Simulation summary

crystal; symmetry; system; observed; theory; V/N [Å³/atom]
Ag2In2TeSe3; C2, no. 5; -; -; DFT-PBEsol; 29
Ca3SnGe2Te6; P1; -; -; PET-MAD-S 1.6 (machine-learned potential); 31
monoclinic gallium sesquisulfide; -; -; volume = 21.34 Å³/atom (294 K, diffraction); DFT-HSE06; 22
Li12As2BiP; Imm2, no. 44; ε_[010] = -3.6%, uniaxial; -; DFT-r2SCAN; 16
CoNi5Rh4; C2/m; -; -; DFT-r2SCAN; 12
AgSbSe3; Pnma, no. 62; -; -; r²SCANh; 27
Cs4Au2SbP; Amm2, no. 38; -; -; r²SCAN+rVV10+SOC; 37
Sc2YAl3N6; P3m1, no. 156; -; -; PET-MAD-S 1.6 (machine-learned potential); 10